We ran r²SCAN+rVV10 on orthorhombic K$_3$OCl [Pnma, #62] (remark: without LO-TO splitting) and found that its top zone-centre optical mode is 340 cm^-1. As measured, CuGaO2 (rhombohedral delafossite, R-3m) has a highest zone-centre phonon of 729 cm⁻¹ (Raman spectroscopy). When CuGaO2 [Pna21] is calculated with DFT (r2SCAN) (remark: without LO-TO splitting), the top zone-centre optical mode is 702 cm^-1. When Cs2KPdCl5F [Cm] (on the lattice of Rb2KPdCl5F) is calculated with DFT (r2SCAN) (remark: without LO-TO splitting), the top zone-centre optical mode is 486 cm^-1. We ran DFT (PBEsol) on half-Heusler ScPtSb [F-43m] (-2% biaxial strain in the (110) plane) (remark: without LO-TO splitting) and found that its top zone-centre optical mode is 247 cm^-1. When orthorhombic Ba$_2$MgSb$_2$ [Cmc2$_1$, #36] is calculated with r²SCAN+rVV10 (remark: without LO-TO splitting), the top zone-centre optical mode is 235 cm^-1. When Ga3BP4 [P-4m2] (+1.5% biaxial strain in the (001) plane) is calculated with DFT (r2SCAN) (remark: without LO-TO splitting), the top zone-centre optical mode is 634 cm^-1. When orthorhombic InAlB$_2$P$_4$ [Pmm2, #25] is calculated with hybrid DFT (HSE06) (remark: without LO-TO splitting), the top zone-centre optical mode is 677 cm^-1. We ran hybrid DFT (HSE06) on tetragonal Zr$_3$Zn$_2$In [P4/mmm, #123] (remark: without LO-TO splitting) and found that its top zone-centre optical mode is 192 cm^-1. When monoclinic Rb$_2$LuSbTe$_4$ [P2/m, #10] is calculated with PET-MAD-S 1.6 (machine-learned potential) (remark: without LO-TO splitting), the top zone-centre optical mode is 142 cm^-1. When trigonal Mg$_2$Pd$_3$Sb [P-3m1, #164] (+2.4% biaxial strain in the (0001) plane, other dimensions held) is calculated with DFT (r2SCAN) (remark: without LO-TO splitting), the top zone-centre optical mode is 245 cm^-1. We ran r²SCAN+U on monoclinic Ba$_2$NiMnClF$_7$ [P2$_1$/m, #11] (remark: has imaginary modes; without LO-TO splitting) and found that its top zone-centre optical mode is 500 cm^-1. We ran DFT (r2SCAN) on tetragonal ZnInAlSe$_4$ [I-4, #82] (remark: without LO-TO splitting) and found that its top zone-centre optical mode is 363 cm^-1. We ran DFT (PBEsol) on rhombohedral CuSiAsS [R3m, #160] (remark: without LO-TO splitting) and found that its top zone-centre optical mode is 548 cm^-1. When tetragonal CsBrF [I4/mmm, #139] is calculated with r²SCAN+rVV10 (remark: without LO-TO splitting), the top zone-centre optical mode is 279 cm^-1. We ran hybrid DFT (HSE06) on rhombohedral K$_3$Li$_4$Lu$_7$SnO$_{16}$ [R3m, #160] (remark: without LO-TO splitting) and found that its top zone-centre optical mode is 686 cm^-1. When orthorhombic RuCu$_2$Al [Pmmm, #47] is calculated with DFT (PBEsol) (remark: without LO-TO splitting), the top zone-centre optical mode is 375 cm^-1. When BaIrTeO6 [P312] is calculated with DFT (r2SCAN) (remark: without LO-TO splitting), the top zone-centre optical mode is 672 cm^-1. When ScHf4Ti [Amm2] is calculated with DFT (PBEsol) (remark: without LO-TO splitting), the top zone-centre optical mode is 228 cm^-1. When orthorhombic TiIr [Cmmm, #65] (-1.5% biaxial strain in the (001) plane) is calculated with DFT (r2SCAN) (remark: without LO-TO splitting), the top zone-centre optical mode is 321 cm^-1. When orthorhombic Ca$_2$SnTe$_3$ [Immm, #71] is calculated with DFT-LDA (remark: without LO-TO splitting), the top zone-centre optical mode is 186 cm^-1. When tetragonal AgCuBi$_2$O$_2$S$_2$ [P-4m2, #115] is calculated with rev-vdW-DF2 (remark: without LO-TO splitting), the top zone-centre optical mode is 426 cm^-1. When rhombohedral CsHoS$_2$ [R-3m, #166] is calculated with r²SCAN+rVV10 (remark: without LO-TO splitting), the top zone-centre optical mode is 283 cm^-1. When monoclinic NaYAs$_2$O$_7$ [C2, #5] (-2% uniaxial strain along [100]) is calculated with DFT (r2SCAN) (remark: without LO-TO splitting), the top zone-centre optical mode is 917 cm^-1. When C14H10O6U [C2/m] is calculated with r²SCAN+rVV10 (remark: without LO-TO splitting), the top zone-centre optical mode is 3208 cm^-1. We ran WC on cubic MgAu$_2$Ga [Fm-3m, #225] (remark: without LO-TO splitting) and found that its top zone-centre optical mode is 245 cm^-1. We ran DFT (r2SCAN) on rhombohedral B$_2$AsSb [R3m, #160] (-3% uniaxial strain along [1-100]) (remark: without LO-TO splitting) and found that its top zone-centre optical mode is 688 cm^-1. When tetragonal HfAgCu [I4mm, #107] is calculated with DFT (PBEsol) (remark: without LO-TO splitting), the top zone-centre optical mode is 181 cm^-1. When rhombohedral Ta$_3$Nb$_4$C$_2$N$_5$ [R3m, #160] is calculated with MACE-MPA-0 (machine-learned potential) (remark: without LO-TO splitting), the top zone-centre optical mode is 569 cm^-1. When monoclinic K$_2$CoF$_4$ [C2/m, #12] is calculated with r²SCAN+U (remark: without LO-TO splitting), the top zone-centre optical mode is 456 cm^-1. When tetragonal BaCaW$_2$O$_8$ [I-4m2, #119] is calculated with PET-OMAD-S (machine-learned potential) (remark: without LO-TO splitting), the top zone-centre optical mode is 963 cm^-1. When hexagonal Bi$_2$Ge$_3$O$_9$ [P6$_3$/m, #176] is calculated with DFT (r2SCAN) (remark: without LO-TO splitting), the top zone-centre optical mode is 888 cm^-1. When hcp Lu (+1.5% uniaxial strain along [11-20], other dimensions held) is calculated with vdW-DF2 (remark: without LO-TO splitting), the top zone-centre optical mode is 115 cm^-1.